Formula	Space group	Case	Theory	Remark	Result	measured
Cu2 Ru1 Ti1	F4̄3m, #216	-	DFT-r2SCAN	-	ΔHf -0.13 eV/atom	-
Eu2TiSbO7	Ima2	-	DFT-HSE06	-	calculated spin-resolved band gap (one channel) 4.41 eV	-
Sc3Ni2Ga3	P-62m	-	DFT-r2SCAN	-	ΔHf -0.61 eV/atom	-
amorphous 93SiO₂–7TiO₂ (mol%)	-	-	r2SCAN+rVV10	a learned potential made the glass; the cells have voids	harmonic vibrational heat capacity per unit mass at 500 K 0.954 J g⁻¹ K⁻¹; harmonic vibrational heat capacity per unit mass at 600 K 1.02 J g⁻¹ K⁻¹	-
CaRhNiSi2	I-4m2	-	AM05	-	N(E) within ~0.2 eV of EF 0.558 states/eV per atom	-
Al3 Ru1 Sc4	P4/mmm, #123	-	DFT-r2SCAN	-	percent expansion of the a axis for 1% volume expansion 0.21; relative change in cell parameter c (%) for a relative volume change of 1% 0.57	-
ilmenite-type ZnTiO₃	R3̄, #148	-1% uniaxial strain parallel to [0001]	PBEsol+DMFT	-	maximum dynamically screened moment of a d shell in the paramagnetic state 0.000 Bohr magnetons; largest instantaneous d-electron local moment 1.171 Bohr magnetons	-
Ge2 La1 Ru2 Sr1	P4mm, #99	-	DFT-r2SCAN	-	elastic constant C11 159 GPa; elastic constant C12 57.6 GPa; elastic constant C13 31.7 GPa; elastic constant C33 45.0 GPa; elastic constant C44 24.5 GPa; elastic constant C66 77.4 GPa	-
Ca2 O8 V3	P6₃, #173	-	r2SCAN+U	-	K0 124 GPa	-
As1 F3 I1	Pc, #7	-	r2SCAN+rVV10	-	calculated E_gap 0.00 eV	-
chalcopyrite Ga₀.₅Al₀.₅As	-	electrons as charge carriers	HSE06 + SOC	-	Seebeck coefficient α for a doping density of 1e+18/cm³ at 900 K -670 uV/K; Seebeck coefficient α for a doping density of 1e+19/cm³ at 900 K -472 uV/K; Seebeck coefficient α for a doping density of 1e+20/cm³ at 900 K -282 uV/K; Seebeck coefficient α for a doping density of 1e+21/cm³ at 900 K -128 uV/K	-
Y₃Mo deposited on a-HfO₂	-	-	r2SCAN with HSE06 band edges	a learned potential made the glass; doubtful	p-SBH 4.602 eV	-
Fe1 Sb2 Ti5	I4/mcm, #140	-	DFT-r2SCAN	-	DOS at EF with SOC 0.92 per eV per atom	-
TiSe2	R-3m	at 4 GPa	r2SCAN+D3(BJ)	-	N(E) within ~0.2 eV of EF 0.259 states/eV per atom; mean Fermi velocity ⟨vF⟩ 4.016 10⁵ m/s	-
Suzuki phase Na₆CdCl₈	-	-	r2SCAN + SOC	-	r2SCAN-calculated gap including spin-orbit effects 4.87 eV	-
In1 Sb2 Se1	P1̄, #2	-	DFT-PBEsol	-	lowest optical-branch frequency at the BZ center (negative for an imaginary mode) 14.52 1/cm	-
S1 Sc8 Si3 Te4	R3̄m, #166	-	DFT-r2SCAN	-	Sc 3d partial density of states at the Fermi level per eV per Sc atom 0.56; Si 3p partial density of states at the Fermi level per eV per Si atom 0.071; Te 5s partial density of states at the Fermi level per eV per Te atom 0.001; Te 5p partial density of states at the Fermi level per eV per Te atom 0.062; S 3p partial density of states at the Fermi level per eV per S atom 0.028	-
amorphous Fe₆₈B₂₃Nb₉	-	-	DFT-r2SCAN	a learned potential made the glass	density ρ 7.41 g/cm^3	-
Ba2SeS	R-3m	Eu on Ba's site	r2SCAN+rVV10 with HSE06 band edges	-	no. of unpaired electrons for defect charge +1 6; no. of unpaired electrons for defect charge 0 7	-
Ga1 Zn1 Zr2	P2₁/m, #11	-	DFT-r2SCAN	-	volume-normalized absorption cross section of a small nanosphere in water (400–700 nm) 16 μm²/μm³; volume-normalized absorption cross section of a small nanosphere in water (700–1350 nm) 7.9 μm²/μm³	-
Ba2 Ir1 O4	P4/mmm, #123	-	DFT-r2SCAN	-	K0 63 GPa	-
Ag1 Cr1 F4	P2₁/c, #14	-	DFT-r2SCAN	-	ΔHf -2.48 eV/atom	-
B1 Pt2 Yb1	P6₂22, #180	-	DFT-r2SCAN	-	magnetization M 0.04 μB per atom	-
N3 Sr3 V1	P6₃/m, #176	-	DFT-r2SCAN	-	conduction-band effective mass 2.40 mₑ	-
As1 Hg1 I3 Zn2	Pm, #6	(010) plane strained biaxially by +1.6%	DFT-r2SCAN	-	lowest optical-branch frequency at the BZ center (negative for an imaginary mode) 23.73 1/cm	-
C₃₀H₂₈CuN₈O₆S₂	P1̄, #2	-	r2SCAN+rVV10	-	in-plane electron effective mass 25 mₑ; electron effective mass mn* (density of states) 11 mₑ; effective density of states in the conduction band at 300 K 9.1e+20 cm⁻³; separation between the lowest conduction band and the next one of the same spin 0.01 eV; opposite-spin CB edge relative to the overall CB minimum 0.03 eV; hole effective mass mh* 9.7 mₑ	-
Se2 Si1	P3̄m1, #164	-	MACE-MPA-0+D3(BJ) (machine-learned potential)	-	cell volume per atom 20.7 A^3/atom	Se2 Si1 (Ibam): volume = 28.28 Å³/atom (diffraction)
scheelite-type PbWO₄	I4₁/a, #88	-	DFT-r2SCAN	-	elastic constant C11 115 GPa; elastic constant C12 71.5 GPa; elastic constant C13 54.7 GPa; elastic constant C33 99.7 GPa; elastic constant C44 25.6 GPa; elastic constant C66 40.8 GPa	-
Ag1 Au5	Cmmm, #65	-1% uniaxial strain parallel to [010]	DFT-PBEsol	without LO-TO splitting	highest Γ-point phonon frequency 158 1/cm	-
Nb3 Ta2 Zr1	P4/mmm, #123	-	DFT-PBEsol	-	lowest optical-branch frequency at the BZ center (negative for an imaginary mode) 52.18 1/cm; basal-plane resistivity due to electron-phonon scattering at 300 K 34.04 uOhm cm; phonon-limited resistivity along the c axis at 300 K 60.98 uOhm cm; electron-phonon coupling strength λ 1.582; mean free path of electrons at 300 K 1.552 nm	-
Ru1 Ti2 V1	P4/mmm, #123	-	DFT-r2SCAN	-	largest spin magnetic moment in an atom-centered sphere 2.08 Bohr magnetons	-
CsCu2Se2	I4/mmm	-	DFT-r2SCAN	-	transparency bandwidth above the lowest plasmon energy 0.55 eV; hyperbolic bandwidth 0.50 eV; chroma in the L*a*b* color space 18; color coordinate L* 53; colour coordinate a* -8; b* value 16	-